DFT results

Q: What does r²SCAN give for the (0001) face of TaScN2 [P6_3/mmc, #194]?
A: The WF is 3.5 eV.

Q: What does r²SCAN give for the (101) face of Pd2CaP2 [I4/mmm, #139] (top layer Pd, then P)?
A: The WF is 4.8 eV.

Task: estimate the r²SCAN result for the (001) face of Al4W [Cm, #8] (top layer 2 Al, then Al).
Answer: WF 4.1 eV

Task: estimate the r²SCAN result for the (0001) face of Y2BaS3 [P-3m1, #164] (top layer half a plane of Ba, then S).
Answer: WF 2.6 eV

Task: estimate the DFT-LDA result for a 2D sheet of In2ZnS4 (remark: doubtful).
Answer: WF 6.7 eV

Task: estimate the r²SCAN result for the (0001) face of Rh5Ge3 [P-3m1, #164].
Answer: WF 4.5 eV

Task: estimate the r²SCAN result for the (10-12) surface of LaPd2In [P63/mmc].
Answer: WF 3.5 eV

Task: estimate the r²SCAN result for the (10-13) face of Ni2La2Se [P6_3/mmc, #194].
Answer: WF 3.1 eV

Task: estimate the r²SCAN result for the (001) face of Ni3CoSi4 [Pm, #6] (top layer Si, then Ni).
Answer: WF 4.6 eV

Task: estimate the r²SCAN result for the (110) face of Cd2Sr [Imma, #74] (top layer Cd, then Sr).
Answer: WF 3.1 eV

Q: What does r2SCAN+rVV10 give for the (10-14) face of Bi3Ag [R-3m, #166]?
A: The WF is 4.2 eV.

Q: What does r²SCAN give for the (110) face of Li7Ge2 [Cmmm, #65] (top layer Li, then Li and Ge)?
A: The WF is 2.9 eV.

Task: estimate the r²SCAN result for the (10-10) surface of Sc4SbTe3 [P63/mmc].
Answer: WF 3.8 eV

Task: estimate the r²SCAN result for the (113) surface of Ti13S24 [P-1] (ending in TiS2 (out of Ti7S12) over Ti5S9 (out of Ti6S12) and Ti7S12).
Answer: WF 5.1 eV

Task: estimate the r²SCAN result for the (010) surface of Hf4C3O [Cmmm] (ending in Hf2C2 over Hf2CO).
Answer: WF 3.2 eV

Q: What does r²SCAN give for the (101) face of Al4Sr [I4/mmm, #139] (top layer half a plane of Sr, then Al)?
A: The WF is 3.0 eV.
Measurements on Al4Sr (body-centred tetragonal, I4/mmm) find a work function of 3.05 eV (film, (001) face, UPS secondary electron cutoff).

Task: estimate the HSE result for the (11-20) face of Sn2NiBa [R-3m, #166] (4.3 Å film).
Answer: WF 3.2 eV

Q: What does optPBE-vdW give for the (001) face of In2Te [C2/m, #12] (6.2 Å film)?
A: The WF is 3.8 eV.

Q: What does HSE give for the (100) surface of VSnO4 [I41md] (9.8 Å film)?
A: The WF is 5.6 eV.

Task: estimate the r²SCAN result for the (011) face of ZnPtHf [Cmcm, #63].
Answer: WF 4.0 eV

Q: What does GGA-PBEsol give for the (001) face of Hf2N [Pnnm, #58] (4.8 Å film)?
A: The WF is 3.6 eV.

Task: estimate the r²SCAN result for the (211) face of FeB-type TiSi.
Answer: WF 4.1 eV

Q: What does vdW-DF-cx give for a (100)-oriented film of Zn2Rh2Mg (about 14 Å thick (on the ordered crystal's own axes), with Al for the outermost Zn)?
A: The WF is 4.1 eV.

Q: What does r²SCAN give for the (001) face of GaScHo [Pnma, #62]?
A: The WF is 3.4 eV.